Computed values

crystal & symmetry & functional & result & experimental value \\
\hline
Au$_2$Si$_2$Y & P4/nmm & r2SCAN & spectral reflectance R(λ) at 450 nm 53 %; spectral reflectance R(λ) at 550 nm 57 %; spectral reflectance R(λ) at 633 nm 54 %; spectral reflectance R(λ) at 650 nm 53 % & - \\
BaMgSb$_2$Sr & Cmc2$_1$ & MACE-MPA-0 (machine-learned potential) & Hill-averaged shear modulus G$_H$ 17.11 GPa; E$_{VRH}$ 42.32 GPa; ν$_H$ 0.237; polycrystalline longitudinal sound velocity 3.297 km/s; transverse elastic wave velocity in the polycrystal 1.936 km/s; elastic Debye temperature θ$_D$ 193.8 K & - \\
As$_2$Rb$_2$Sn & Ibam & ensemble Monte Carlo (on r2SCAN's valleys corrected by HSE06) & mean electron velocity over the first 50 nm of travel (E = 100 kV/cm) 0.49 10⁷ cm/s; electron drift velocity under an applied field of 100 kV/cm 0.27 10⁷ cm/s & - \\
NiIr7 & Fm-3m & SevenNet-0 (machine-learned potential) & lowest ω$_{opt}$(Γ) (< 0 if imaginary) 51.48 cm⁻¹ & - \\
NaTl3Pa2S6 & C2/m & r2SCAN+rVV10 & density of states at the Fermi energy 0.37 per eV per atom & - \\
alpha-Bi2O3 & P21/c & r2SCAN+rVV10 & shear modulus of elasticity 33 GPa; Young's modulus of elasticity 86 GPa & Bi2O3 (β (tetragonal)): Young's modulus = 90 GPa (490 nm film on fused quartz, (021) oriented, nanoindentation) \\
Mo$_2$NpO$_6$ & P4$_2$/mnm & r2SCAN+U & volume 12.7 Å³ per atom & - \\
wurtzite AsIn & P6$_3$mc & r2SCAN & volume 28.5 Å³ per atom & AsIn (F-43m): volume = 27.79 Å³/atom (diffraction) \\